{"compound": "Ti₂Mg₃B₁₀", "space_group": "Cmmm", "method": "PBE", "calculated density [g/cm³]": 3.37, "ΔE vs. competing phases [meV/atom]": 36, "E_coh [eV per atom]": 5.64, "electronic density of states at the Fermi level N(EF) [per eV per atom]": 0.18}
{"compound": "L12 ZrIr3", "space_group": "Pm-3m", "method": "PBEsol", "V/N [Å^3/atom]": 15, "measured": "volume = 15.29 Å³/atom (diffraction)"}
{"compound": "CuBaC", "space_group": "C2/m", "system": "(1 1 2̄) surface", "method": "r2SCAN", "workfunction [eV]": 2.3}
{"compound": "Zr2RuC", "space_group": "P63/mmc", "method": "PBEsol", "V/N [Å^3/atom]": 15}
{"compound": "Rb₂SF₆", "space_group": "C2/m", "method": "r2SCAN", "ΔE vs. competing phases [meV/atom]": 18}
{"compound": "In₄P₃N", "space_group": "P4̄3m", "method": "PBEsol", "calculated density [g/cm³]": 5.205, "mean nearest-neighbor separation [Å]": 2.346, "a [Å]": 5.653, "mean separation ⟨d⟩ between phosphorus and its 4 closest neighbors [Å]": 2.525, "mean separation ⟨d⟩ between nitrogen and its 4 closest neighbors [Å]": 2.239}
{"compound": "HfLi₄Te₄", "space_group": "P2/m", "method": "r2SCAN", "heat of formation [eV per atom]": -1.0}
{"compound": "B-doped GeSi (50% Si, [B] = 10^19.2 cm⁻³) grown at 900 °C", "method": "HSE (25% exact exchange in Si, 33% in Ge) defect energies in mass action", "remark": "in holes, at the solubility limit", "log10 of the doping limit in cm⁻³": 18.55}
{"compound": "Mg₃Si₂O₉H₄", "space_group": "P31m", "method": "r2SCAN+rVV10", "calculated density [g/cm³]": 2.62, "ΔE vs. competing phases [meV/atom]": -6, "E_coh [eV per atom]": 5.24, "measured": "density = 2.57 g/cm³ (lizardite)"}
{"compound": "LaSi₂TaO₈", "space_group": "I4̄", "method": "HSE06@PBE", "calculated band gap Eg [eV]": 4.9}
{"compound": "cadmium selenide", "space_group": "Fm3̄m", "method": "r2SCAN", "remark": "doubtful", "D(E) averaged from about 0.2 eV below to about 0.2 eV above EF [states/eV per atom]": 0.063}
{"compound": "SnSi2Ge3", "space_group": "Cm", "system": "Imm2 order", "method": "PBE", "energy relative to the ordered Cc structure [meV/atom]": 2.840}